DFT results

CuYTe₂ in P3m1 / r2SCAN+rVV10 / calculated minimum vertical gap between the valence and conduction bands: 1.61 eV / calculated E_g (with SOC): 0.53 eV [observed: CuYTe2 (low-temperature trigonal, P-3m1): band gap = 0.6 eV (ceramic)]
U₂LiKS₄ in Cmcm / HSE / calculated minimum vertical gap between the valence and conduction bands: 0.68 eV
V₂NiO₆ in P4₂/mnm / HSE / calculated minimum vertical gap between the valence and conduction bands: 1.54 eV
KMn(HCO₂)₃ in C2/c / r2SCAN+U / calculated minimum vertical gap between the valence and conduction bands: 3.91 eV
Li₂GeO₃ in C2/m / HSE / calculated minimum vertical gap between the valence and conduction bands: 6.62 eV / calculated E_g (with SOC): 6.42 eV [observed: Li2GeO3 (Cmc21): optical gap = 6.0 eV]
U₂NaCsO₇ in P4/mmm / r²SCAN / calculated minimum vertical gap between the valence and conduction bands: 2.03 eV / calculated E_g (with SOC): 1.36 eV
AlBiCl₆ in P2₁/c / HSE / calculated minimum vertical gap between the valence and conduction bands: 5.03 eV / calculated E_g (with SOC): 4.09 eV / calculated lowest direct energy gap with spin–orbit effects: 4.17 eV
UGeTe₄ in Cmc2₁ / r2SCAN+rVV10 / calculated minimum vertical gap between the valence and conduction bands: 0.75 eV
HgAl2S4 in I-4 / r²SCAN / calculated minimum vertical gap between the valence and conduction bands: 2.61 eV / calculated E_g (with SOC): 2.49 eV
CaGeO₃ wollastonite in P1̄ / r2SCANh / calculated minimum vertical gap between the valence and conduction bands: 5.36 eV / density: 3.71 g/cm³ / energy above the convex hull of competing phases: 10 meV/atom [observed: density = 3.75 g/cm³ (wollastonite type)]
TaGa₃Ca₃Si₂O₁₄ in P321 / r2SCANh / calculated minimum vertical gap between the valence and conduction bands: 5.81 eV / density: 4.66 g/cm³ / energy above the convex hull of competing phases: 3 meV/atom [observed: density = 4.63 g/cm³ (langasite type, single crystal, 298 K)]
K₃SbS₄ in Cmc2₁ / DFT-LDA / calculated minimum vertical gap between the valence and conduction bands: 2.08 eV
Ga₂ZnTe₂S₂ in C2 / r2SCAN+rVV10 / calculated minimum vertical gap between the valence and conduction bands: 1.34 eV / calculated E_g (with SOC): 1.21 eV
La₂MoO₁₀Se₂ in P1̄ / HSE / calculated minimum vertical gap between the valence and conduction bands: 4.62 eV / calculated E_g (with SOC): 4.59 eV
CsMnAs in P4/nmm / HSE / calculated minimum vertical gap between the valence and conduction bands: 1.63 eV
Rb2AgCdCl5 in Cmc21 / HSE / calculated minimum vertical gap between the valence and conduction bands: 3.68 eV / calculated E_g (with SOC): 3.61 eV
Sb₂O₃ in Iba2, non-spin-polarized / r²SCAN / calculated minimum vertical gap between the valence and conduction bands: 2.74 eV [observed: Sb2O3 (orthorhombic, Pccn): optical gap = 3.3 eV]
delafossite FeCuO₂ / r2SCAN+U+rVV10 / calculated minimum vertical gap between the valence and conduction bands: 1.51 eV
CuSbO₃F in P1̄ / HSE / calculated minimum vertical gap between the valence and conduction bands: 2.84 eV / calculated E_g (with SOC): 2.74 eV
HgBaGeSe₄ in Ama2 / HSE / calculated minimum vertical gap between the valence and conduction bands: 2.12 eV / calculated E_g (with SOC): 2.09 eV / calculated lowest direct energy gap with spin–orbit effects: 2.09 eV [observed: optical gap = 2.49 eV (at an unstated temperature), band gap = 2.49 eV (powder)]
GeSi7 in P-43m / HSE / calculated minimum vertical gap between the valence and conduction bands: 0.97 eV / calculated E_g (with SOC): 0.95 eV
TlSr2OsO6 in P1 / HSE / calculated minimum vertical gap between the valence and conduction bands: 1.02 eV
ZrLi₂Cl₆ in R3̄ / HSE / calculated minimum vertical gap between the valence and conduction bands: 4.93 eV / calculated E_g (with SOC): 4.81 eV
YZnPO in R-3m / GW (G₀W₀@r2SCAN) / calculated minimum vertical gap between the valence and conduction bands: 2.23 eV / Z factor at the valence band edge: 0.78 / Z(CBM): 0.81 / calculated E_g (with SOC): 2.15 eV / calculated lowest direct energy gap with spin–orbit effects: 2.21 eV
SnSi₂As₄ in P4̄2m / r²SCAN / calculated minimum vertical gap between the valence and conduction bands: 0.23 eV / calculated E_g (with SOC): 0.09 eV
PbCs₆Br₈ in R3̄ / HSE / calculated minimum vertical gap between the valence and conduction bands: 4.97 eV / calculated E_g (with SOC): 4.10 eV / calculated lowest direct energy gap with spin–orbit effects: 4.13 eV
NaGaS₂O₈ in C2/m / HSE / calculated minimum vertical gap between the valence and conduction bands: 6.82 eV / calculated E_g (with SOC): 6.57 eV
FeBa₂TlO₅ in Cmc2₁ / r2SCAN+U / calculated minimum vertical gap between the valence and conduction bands: 1.79 eV / calculated E_g (with SOC): 1.78 eV
Cs₃H₂I in P3̄m1 / HSE / calculated minimum vertical gap between the valence and conduction bands: 3.64 eV / calculated E_g (with SOC): 3.62 eV / calculated lowest direct energy gap with spin–orbit effects: 3.62 eV
SnCa₄O₅ in I4/m / HSE / calculated minimum vertical gap between the valence and conduction bands: 2.62 eV / calculated E_g (with SOC): 2.49 eV
AsTe₂ in P2₁ / HSE / calculated minimum vertical gap between the valence and conduction bands: 0.51 eV / calculated E_g (with SOC): 0.27 eV / calculated lowest direct energy gap with spin–orbit effects: 0.36 eV
AlK₃Te₃ in P2₁/c / HSE / calculated minimum vertical gap between the valence and conduction bands: 3.12 eV / calculated E_g (with SOC): 2.90 eV / calculated lowest direct energy gap with spin–orbit effects: 2.95 eV